First-principles data

According to r²SCAN, Ti2Ni2Cu2GaAl (space group P-4m2) has an atomic volume of 13 Å³/atom.
At the r²SCAN + SOC level, Cu2ZrTeSeS (space group C2/m, No. 12) (remark: The undoped crystal's own electrons and holes change the coefficient by 10 μV/K or more up to 10¹⁹ per cm³ at 600 K and up to 10¹⁹ at 900 K, and the second set's often at heavier doping and lower temperature too. Those values hang on the gap, and on giving electrons and holes the same relaxation time. r2SCAN usually makes a gap too narrow. HSE06 gives these bands a gap of 0.70 eV) shows an intrinsic S at room temperature of 276 μV/K, an intrinsic S at 600 K of 163 μV/K and an intrinsic S at 900 K of 123 μV/K.
At the r²SCAN+rVV10 level, Cs3Bi3USe8 (space group R-3m) shows a magnetization M of 0.0 Bohr magnetons per atom.
According to HSE06, Ba2OTe (space group P4/nmm, No. 129) has a theoretical energy gap of 2.7 eV. Experiment gives Ba2OTe (P4/nmm) a band gap of 2.93 eV (single crystal, optical absorption edge).
At the r²SCAN level, Mn2GaB2 (space group Cmmm) shows a magnitude of the Ga quadrupole coupling constant of 13.5 MHz, a frequency of the uppermost Ga NQR line of 6.73 MHz, an EFG Vzz (B) of -0.73 ×10²¹ V/m², a ηQ(B) of 0.26, a magnitude of the B quadrupole coupling constant of 0.713 MHz and a frequency of the uppermost B NQR line of 0.361 MHz.
According to HSE06, RbNaTlSb (space group R3m, No. 160) has a theoretical direct band gap of 1.36 eV, a theoretical energy gap including spin-orbit interaction of 0.61 eV and a theoretical spin-orbit-corrected direct band-gap energy of 0.95 eV.
At the r²SCAN level, Na4Cr3NpS8 (space group R-3m, No. 166) shows a n(Cr 3d) per atom summed over filled states of 4.6, an occupied Cr 3d band centre relative to the VBM of -3.08 eV, a n(Np 6d) per atom summed over filled states of 2.2, a n(Np 5f) per atom summed over filled states of 4.1, an occupied Np 5f band centre relative to the VBM of -0.69 eV and a n(S 3p) per atom summed over filled states of 4.8.
At the LDA level, Al5AsSb4 (space group I-4, No. 82) shows a hole eff. mass (directional harmonic avg.) of 0.190 m_e.
According to r²SCAN+rVV10, C4H2ClF6N3O (space group P-1, No. 2) has an average Bader charge of C of 1.50 e, an average Bader charge of H of 0.56 e, an average Bader charge of O of -0.77 e, an average Bader charge of N of -0.74 e, an average Bader charge of Cl of -0.14 e and an average Bader charge of F of -0.67 e.
At the r²SCAN+U level, Ba2HfVO6 (space group I4/mmm, No. 139) shows a n(Ba 5p) per atom summed over filled states of 5.9, an occupied Ba 5p band centre relative to the VBM of -11.35 eV, a n(Hf 5d) per atom summed over filled states of 1.8, an occupied Hf 5d band centre relative to the VBM of -3.99 eV, a n(V 3d) per atom summed over filled states of 2.9 and an occupied V 3d band centre relative to the VBM of -3.41 eV.
At the r²SCAN+rVV10 level, C15H15NO6S (space group P-1) shows an electron DOS mass mde of 6.2 m_e, an effective density of states at the conduction band edge at room temperature of 3.9e+20 cm^-3, a spacing of the two lowest CBs of 0.13 eV, an effective mass (holes) of 5.5 m_e, a hole density-of-states effective mass of 6.3 m_e and an effective DOS Nv (T = 300 K) of 3.9e+20 cm^-3.
According to r²SCAN+rVV10, K3NaTh2Se6 (space group C2/m, No. 12) has a theoretical spin-orbit-corrected direct band-gap energy of 2.07 eV.
According to HSE06, Ba2CdSeO6 (space group Fm-3m, No. 225) has a bulk modulus K of 128 GPa.
According to r²SCAN, FeAl3 (space group Cmcm) has a magnetization M of 0.0 Bohr magnetons per atom.
At the AK13 level, CaTiO3 (space group R-3, No. 148) shows a theoretical energy gap of 4.0 eV. In the lab, CaTiO3 (Pnma) shows a band gap of 3.3 eV (powder, diffuse reflectance).
According to r²SCAN+rVV10, monoclinic Co2Al9(101) on top of trigonal Ge2Sb2Te5(0001) has a minimum atom–atom distance between film and substrate of 2.42 Å.
According to r²SCAN, TaNbPt2Au8 (space group C2/m, No. 12) (on the lattice of TaNbPt2Pd8) has a wavenumber of the lowest-lying optical phonon at the Brillouin zone centre (negative if imaginary) of 61.53 cm-1.
At the RPA+ on r²SCAN's orbitals level, Au migration by the interstitial mechanism in Si3N4 (β-phase, charge +1) (remark: this method missed its lab check) shows a [0 0 1] migration barrier of 0.19 eV.
According to r²SCAN+rVV10 with HSE06 band edges, Vac_{S} in high-temperature GeS2 (site 4e at 0.33 0.03 0.8) has an emission FWHM at room temperature for hole capture in charge state -1 of 0.47 eV.
At the r²SCAN level, Gd3Cu3Sb4 (space group I-43d, No. 220) shows a noncollinear stabilization energy relative to the most stable collinear configuration of 0.7 meV per magnetic atom, a non-collinear energy gain ΔE at fixed cell and atomic positions of 0.6 meV per magnetic atom, an E(lowest coplanar or collinear) − E(noncoplanar) of 0.0 meV per magnetic atom, a stabilization energy of the most stable spin configuration found, collinear or not, relative to the trial's own configuration of 1.0 meV per magnetic atom, an angle between moments on the nearest non-collinearly aligned neighbours of 120 degrees and a net magnetic moment per magnetic atom with unconstrained spin directions of 0.00 μB.
According to r²SCAN, MgSc2O4 (space group Fd-3m, No. 227) has an electron Fröhlich coupling constant of 2.47, a binding energy of the electron polaron of 213 meV, an e⁻ polaron eff. mass of 1.6 m_e, an αh of 3.97, a polaronic binding energy of a hole of 351 meV and a hole polaron effective mass of 7.4 m_e.
At the r²SCAN+U level, FeB2O4 (space group P-1, No. 2) (at 300 K) shows a cutoff frequency for 50% of the phonon heat transport of 115 cm-1 and a cutoff frequency for 90% of the phonon heat transport of 471 cm-1.
At the r²SCAN+rVV10 level, B2 LiTl(100) on top of tetragonal CdGeAs2(110) (remark: this method failed a lab check: work of separation) shows a work of separation of 1.27 J m⁻².
According to r²SCAN, NaLi2AsO4 (space group Pmn21, No. 31) (at 300 K) has a lattice heat conductivity of 5.8 W m⁻¹ K⁻¹, an isotope-pure lattice thermal conductivity (LTC) of 5.9 W m⁻¹ K⁻¹, a lattice thermal conductivity including grain-boundary scattering (100 nm grains) of 4.2 W m⁻¹ K⁻¹, a lattice contribution to the thermal diffusivity of 2.2 mm²/s, a constant-volume heat capacity of 2.66 MJ/(m³ K) and a mode-heat-capacity-weighted average anharmonic linewidth as a percentage of frequency of 2.4.